Q: What does r2SCAN+U give for CoVO(PO4) (C2/c)?
A: The site magnetic moment (max.) is 2.64 μB, the μ0M is 0.66 T and the E(lowest non-FM order) − E(FM) is 5.5 meV per magnetic atom.

Task: estimate the r2SCAN meta-GGA result for inverse Heusler Fe2CoSi (F-43m).
Answer: site magnetic moment (max.) 2.81 μB, μ0M 1.42 T, absolute spin polarisation at the Fermi level 15 % and E(lowest non-FM order) − E(FM) 127 meV per magnetic atom
As measured, it has a saturation moment per atom of 1.3 μB (polycrystal, 1.8 K, SQUID magnetometry).

Task: estimate the r2SCAN meta-GGA result for Hf4NaPb2Pt (#140).
Answer: site magnetic moment (max.) 0.05 μB, μ0M 0.02 T and absolute spin polarisation at the Fermi level 2 %

Q: What does r2SCAN meta-GGA give for AsLiMn (#93)?
A: The site magnetic moment (max.) is 4.12 μB, the μ0M is 0.00 T and the E(lowest non-FM order) − E(FM) is -356 meV per magnetic atom.
Experiment gives AsLiMn (tetragonal, antiferromagnetic, P4/nmm) an ordered moment of 3.72 μB (for Mn, 1.6 K, neutron powder diffraction).